DFT results

| formula | space group | system | method | remark | result |
|---|---|---|---|---|---|
| SrGe(PO4)2 | C2/m | - | r²SCAN | - | bulk-to-shear modulus ratio 1.45; longitudinal speed of sound 6.50 km s⁻¹; transverse speed of sound 3.90 km s⁻¹; average sound speed v_avg 4.31 km s⁻¹; Debye temperature TD 558 K; κph,min 1.5 W/(m·K) |
| V2BC | Cmcm | - | r2SCAN with the coupling to phonons | - | linear specific heat coefficient γel (r2SCAN, incl. any SOC correction) 7.28 mJ/(mol K²) |
| LiNbO3-type zinc metastannate | - | holes | HSE06 + spin-orbit coupling | - | thermopower at room temperature for a doping level of 1e+18 cm⁻³ 763 μV K⁻¹; thermopower at room temperature for a doping level of 1e+19 cm⁻³ 564 μV K⁻¹; thermopower at room temperature for a doping level of 1e+20 cm⁻³ 366 μV K⁻¹; thermopower at room temperature for a doping level of 1e+21 cm⁻³ 172 μV K⁻¹ |
| tetragonal Ta4Co5 | #139 | (100) face, thickness t = 8.0 Å | WC | doubtful: it includes the strain energy of another functional's geometry | surface formation energy 3.6 J/m^2 |
| rhombohedral Pr3GdAl4O12 | #155 | - | r²SCAN | - | energy above hull (E_hull) 7 meV/atom; mass density 6.86 g/cm³; net magnetic moment excluding Pr 4f moments 7 μB per formula unit |
| AlB2-type YB2 | P6/mmm | - | r²SCAN | - | pressure derivative of the highest mode frequency 6.4 cm-1/GPa; Gruneisen parameter of the highest phonon mode 1.79; minimum mode Grüneisen parameter γ_min (ω ≥ 50 cm-1) 1.01; bulk modulus (K) 167 GPa |
| Mg2ZrCo | P4mm | - | r²SCAN | metallic, and in good metals electrons carry most of the heat | bulk-to-shear modulus ratio 1.36; longitudinal speed of sound 5.38 km s⁻¹; transverse speed of sound 3.28 km s⁻¹; average sound speed v_avg 3.62 km s⁻¹; Debye temperature TD 402 K; κph,min 0.93 W/(m·K) |
| K2CuMgBr5 | Cmc21 | - | r2SCAN+rVV10 | - | volume 28 Å³/atom |
| orthorhombic CaPtCu | #74 | - | r²SCAN | - | abs(CQ) for Cu 31.9 MHz; highest Cu NQR frequency 17.5 MHz |
| tetragonal W2Rh2CuAl3 | #99 | at the lattice parameters of W2Ag2CuAl3 | HSE06 | - | density of states within about 0.2 eV of the Fermi energy 0.385 states/eV per atom |
| hexagonal Ga3AlSe4 | #186 | - | HSE06 | - | optical dielectric constant 6.41; RI 2.53; birefringence δ 0.334; reflectance in the transparent region below the gap 0.188; electronic polarisability 30.3 Å³ per formula unit |
| monoclinic Sr2MgTeO6 | #12 | - | a hybrid's calculation of manganese's light (HSE06 ΔSCF on r2SCAN+U's structure, scaled to measurement) | - | luminescence energy of divalent manganese 2.027 eV |
| orthorhombic LuY7O12 | #24 | holes | r2SCAN + spin-orbit coupling | The holes are so heavy that they may hop rather than move in bands, which the calculation assumes | thermopower at room temperature for a doping level of 1e+18 cm⁻³ 700 μV K⁻¹; thermopower at room temperature for a doping level of 1e+19 cm⁻³ 502 μV K⁻¹; thermopower at room temperature for a doping level of 1e+20 cm⁻³ 303 μV K⁻¹; thermopower at room temperature for a doping level of 1e+21 cm⁻³ 106 μV K⁻¹ |
| monoclinic SrGeV2O8 | #15 | holes | r2SCAN + spin-orbit coupling | - | thermopower at 600 K for a doping level of 1e+18 cm⁻³ 770 μV K⁻¹; thermopower at 600 K for a doping level of 1e+19 cm⁻³ 572 μV K⁻¹; thermopower at 600 K for a doping level of 1e+20 cm⁻³ 373 μV K⁻¹; thermopower at 600 K for a doping level of 1e+21 cm⁻³ 176 μV K⁻¹ |
| triclinic K4NpO5 | #2 | - | r2SCAN+U | - | energy above hull (E_hull) 0.0 meV/atom; mass density 4.43 g/cm³ |
| orthorhombic CaSn2Se4 | #63 | - | r2SCAN+rVV10 | - | colour parameter L* 64; a* (CIELAB colour) 1; colour coordinate b* -9; metric chroma C*ab 9 |
| hexagonal LaIrPt | #187 | - | GAM | - | volume 23 Å³/atom |
| CoCl2·H2O | Pna21 | - | r2SCAN+U+rVV10 | - | Néel temperature TN 13 K; mean-field transition temperature TMF 28 K; Weiss temperature 25 K; energy width of the spin-wave spectrum 7.8 meV; spin-wave velocity vsw (maximum) 0.52 km s⁻¹; lowest magnon velocity 0.18 km s⁻¹ |
| SrIr6In12 | R-3m | - | r²SCAN | - | volume 22 Å³/atom |
| Cd2SiO4 | Fddd | - | r²SCAN | - | bulk-to-shear modulus ratio 2.86; longitudinal speed of sound 5.63 km s⁻¹; transverse speed of sound 2.75 km s⁻¹; average sound speed v_avg 3.09 km s⁻¹; Debye temperature TD 396 K; κph,min 1.1 W/(m·K) |
| tetragonal Sc5RhIr4 | #123 | - | r²SCAN | - | hyperbolic bandwidth 0.00 eV; mean interband ε″ (800–2500 nm) 59 |
| tetragonal ordered Ga0.5Al0.5P | #115 | - | r²SCAN | - | phonon free energy Fph(50 K) 52 meV/atom; phonon free energy Fph(100 K) 50 meV/atom; phonon free energy Fph(200 K) 39 meV/atom; phonon free energy Fph(298 K) 20 meV/atom; phonon free energy Fph(600 K) -79 meV/atom; phonon free energy Fph(1000 K) -268 meV/atom |
| elpasolite cesium sodium yttrium fluoride | - | temp. 300 K | r²SCAN | - | cubic anharmonic force as a percentage of the harmonic force at classical thermal displacements 25; percentage contribution of four-phonon processes to the scattering of heat-carrying phonons 17; coherences' conductivity κC as a percentage of total lattice thermal conductivity 21 |
| InAlB2O6 | C2/c | - | r²SCAN | - | volume 8 Å³/atom |